First-principles data

According to r2SCAN+rVV10, NaHgUBr6 (space group #163) has an absolute local spin moment on U including SOC of 1.32 μB.
Experimentally, ZnFe2O4 (Fd-3m) has a C44 of 75.9 GPa (single crystal, 0 K, ultrasound velocity). At the PBE0 level, spinel ZnFe2O4 (space group Fd-3m) shows a stiffness matrix element C33 of 261 GPa, a stiffness matrix element C44 of 101 GPa and a stiffness matrix element C66 of 101 GPa.
At the r2SCAN with HSE06 band edges level, the point defect V(Mn) in 2-MnP4 (space group #2) (remark: further charges may be stable) shows a photoluminescence linewidth at 300 K for recombination of a valence-band hole with the defect in charge state -2 of 0.23 eV.
At the r2SCAN meta-GGA level, YPd2Sn (space group #225) shows a shear modulus μ of 20.9 GPa, a Young's modulus of elasticity of 59.3 GPa, a Poisson's ratio of 0.42, a mass per unit volume of 9.07 g/cc, a B of 118 GPa and an A^U of 0.06.
According to r2SCAN meta-GGA, YIrAs (space group #189) has an average Y Bader charge of 1.68 e, an average Ir Bader charge of -0.87 e and an average As Bader charge of -0.80 e.
At the r2SCAN meta-GGA level, HfZrAuN (space group Cmcm) shows an ε″ (interband, 3 eV) of 12 and an ε″ (interband, 5 eV) of 8.5.
According to PBEsol with spin–orbit coupling, Ca2Pt3CuSi4 (space group #115) has an electron-phonon interaction constant λel-ph of 0.52, a proportion of the total e-ph coupling strength λ carried by the three lowest-lying branches of 37 %, a superconducting transition temperature of 0.99 K, an anisotropic superconducting transition temperature of 1.0 K, a Tc^McMillan of 1.2 K and an Allen-Dynes superconducting critical temperature of 1.3 K.
According to r2SCAN shifted to the HSE06 gap, CsSrH2F (space group P4/mmm) has an ordinary-ray index of refraction at a wavelength of 589 nm of 1.68 and an index of refraction for c-polarized light (589 nm) of 1.67.
At the r2SCAN meta-GGA level, Sr5Mg4Al (space group #123) shows an electron occupation of the 3p subshell per aluminum atom of 2.9 and an occupied Al 3p band center relative to the Fermi level of -1.04 eV.
According to r2SCAN+rVV10, Ba4InTe5 (space group #79) has a me* (DOS) of 3.7 m_0, a NC (300 K) of 1.8e+20 per cm³, an energy offset of the next same-spin conduction band of 1.17 eV, an effective mass of a hole (m*h) of 2.8 m_0, a mdh* of 3.8 m_0 and a NV (300 K) of 1.9e+20 per cm³.
At the DFT (PBEsol) level, Mg2Cd2STe3 (space group #8) (-3.6% biaxial strain in (001), no Poisson relaxation) shows a lowest Γ-point phonon frequency excluding acoustic modes (imaginary reported as negative) of 21.96 cm^-1.
According to r2SCAN meta-GGA, ScGaS3 (space group #62) has an average electron effective mass of 1.80 m_0.